{"compound": "triclinic BaGa2GeSe6 (BGGSe)", "space_group": "P1, no. 1", "method": "r²SCANh", "theoretical E_g^dir [eV]": 3.01, "density ρ [g cm⁻³]": 5.02, "E_compound − E_competing phases [meV per atom]": 8, "experiment": "BaGa2GeSe6 (R3): band gap 2.38 eV; BaGa2GeSe6 (trigonal, R3): density 5.201 g/cm³ (X-ray density)"}
{"compound": "tetragonal NH4IO4", "space_group": "I4_1/a, no. 88", "method": "r²SCAN+D4", "theoretical E_g^dir [eV]": 3.24}
{"compound": "rhombohedral Ba2FeTaO6 (barium iron tantalate)", "space_group": "R-3m, no. 166", "method": "DFT-HSE06", "theoretical E_g^dir [eV]": 4.06}
{"compound": "tetragonal LiCuMoO4", "space_group": "I-4, no. 82", "method": "DFT-PBE", "theoretical E_g^dir [eV]": 1.05}
{"compound": "monoclinic CrB2O3F2", "space_group": "Cm, no. 8", "method": "DFT-HSE06", "theoretical E_g^dir [eV]": 4.49}
{"compound": "tetragonal scheelite BiVO4", "space_group": "I41/a", "method": "DFT-HSE06", "theoretical E_g^dir [eV]": 3.37}
{"compound": "orthorhombic LiBiO2", "space_group": "Pmn2_1, no. 31", "method": "DFT-HSE06", "theoretical E_g^dir [eV]": 2.13}
{"compound": "tetragonal LuBi2O4Cl", "space_group": "P4/mmm, no. 123", "method": "DFT-HSE06", "theoretical E_g^dir [eV]": 2.75}
{"compound": "monoclinic hafnium(IV) oxide", "method": "r²SCANh", "theoretical E_g^dir [eV]": 5.56, "density ρ [g cm⁻³]": 10.15, "experiment": "smallest direct gap 5.61 eV (monoclinic, powder, 300 K, diffuse reflectance), density 10.108 g/cm³ (monoclinic, baddeleyite type, 298 K, X-ray density)"}
{"compound": "cubic NaOsO3", "space_group": "Fd-3m, no. 227", "method": "DFT-r2SCAN", "theoretical E_g^dir [eV]": 0.60, "experiment": "NaOsO3 (Pnma): band gap 0.1 eV (extrapolated to 0 K, by optical conductivity)"}
{"compound": "tetragonal TlBi2O4Br", "space_group": "P4/mmm, no. 123", "method": "r²SCANh", "theoretical E_g^dir [eV]": 3.10, "density ρ [g cm⁻³]": 9.18, "E_compound − E_competing phases [meV per atom]": -1}
{"compound": "hexagonal K2Na2BaSb2", "space_group": "P-6m2, no. 187", "method": "DFT-HSE06", "theoretical E_g^dir [eV]": 1.29}
{"compound": "hexagonal Tl3BO3 (thallium(I) orthoborate)", "space_group": "P6_3/m, no. 176", "method": "DFT-HSE06", "theoretical E_g^dir [eV]": 2.22}
{"compound": "rhombohedral RbGeF3", "space_group": "R3m, no. 160", "method": "DFT-HSE06", "theoretical E_g^dir [eV]": 5.35}
{"compound": "monoclinic LuBi(BO3)2", "space_group": "P2_1/m, no. 11", "method": "DFT-HSE06", "theoretical E_g^dir [eV]": 5.08}
{"compound": "rhombohedral K2HfAs2O6", "space_group": "R-3m, no. 166", "method": "DFT-HSE06", "theoretical E_g^dir [eV]": 5.17, "theoretical SOC-corrected band gap [eV]": 4.76}